DFT results

Q: What does r2SCAN+rVV10 give for Bi2 Mo1 O6 (space group Fmm2)?
A: The magnetic moment is 0.0 μB per atom.

Task: estimate the r2SCAN+D4 result for monoclinic cupric fluoride.
Answer: magnetic moment 0.0 μB per atom

Task: estimate the r2SCAN+D4 result for half-Heusler HfIrSb.
Answer: magnetic moment 0.0 μB per atom

Task: estimate the r2SCAN result for Br3 Cr1 K1 (space group P2$_1$/c).
Answer: magnetic moment 0.0 μB per atom

Task: estimate the r2SCAN+rVV10 result for Cs2 F4 Pd1 (space group P4/mmm).
Answer: magnetic moment 0.0 μB per atom

Q: What does r2SCAN give for Mg1 O6 Zn5 (space group P31m)?
A: The magnetic moment is 0.0 μB per atom.

Task: estimate the r2SCAN result for Ag2 Ca3 Li1 P3 (space group Amm2).
Answer: magnetic moment 0.0 μB per atom

Measurements on Co1 Mn2 Sb1 (F-43m) find a saturation moment per atom of 0.98 μB (polycrystal, 5 K, SQUID).
Task: estimate the r2SCAN result for Co1 Mn2 Sb1 (space group F$\bar{4}$3m).
Answer: magnetic moment 0.0 μB per atom

Q: What does WC give for Al1 Cu2 Mo1 (space group F$\bar{4}$3m)?
A: The magnetic moment is 0.1 μB per atom.

Task: estimate the r2SCAN result for Al2 B1 H12 Li3 (space group P1).
Answer: magnetic moment 0.0 μB per atom

Task: estimate the r2SCAN result for Y3AuO6 (space group P-1).
Answer: magnetic moment 0.0 μB per atom

Q: What does PBE give for In2 P2 Sr1 (space group P6$_3$/mmc)?
A: The magnetic moment is 0.0 μB per atom.

Task: estimate the r2SCAN+rVV10 result for B2 Cs1 Ga1 O5 (space group C2).
Answer: magnetic moment 0.0 μB per atom

Task: estimate the PBE result for Be3 Fe2 Zn1 (space group P6$_3$/mmc).
Answer: magnetic moment 0.7 μB per atom

Q: What does r2SCAN+rVV10 give for ReO3-type uranyl oxide?
A: The magnetic moment is 0.0 μB per atom.

Task: estimate the r2SCAN+D4 result for Ga2PSCl (space group Pmn21).
Answer: magnetic moment 0.0 μB per atom

Task: estimate the r2SCAN result for CsTaB2O6 (space group Pmn21).
Answer: magnetic moment 0.0 μB per atom

Q: What does r2SCAN+rVV10 give for Mn1 Sb2 Sr1 (space group Imm2)?
A: The magnetic moment is 0.0 μB per atom.

Q: What does r2SCAN give for Li1 Lu1 Pb1 (space group Pnma)?
A: The magnetic moment is 0.0 μB per atom.

Task: estimate the r2SCAN+rVV10 result for Pb2 Te4 Tl1 Y1 (space group P2/m).
Answer: magnetic moment 0.0 μB per atom

Task: estimate the r2SCAN result for CaPdBN (space group P4/nmm).
Answer: magnetic moment 0.0 μB per atom

Q: What does r2SCAN give for half-Heusler TiPdSb (remark: the magnetic order is undecided)?
A: The magnetic moment is 0.0 μB per atom.

Q: What does r2SCAN+rVV10 give for CsAuTe (space group Pmma)?
A: The magnetic moment is 0.0 μB per atom.

Q: What does PBE give for ZrAl (space group P4/mmm)?
A: The magnetic moment is 0.0 μB per atom.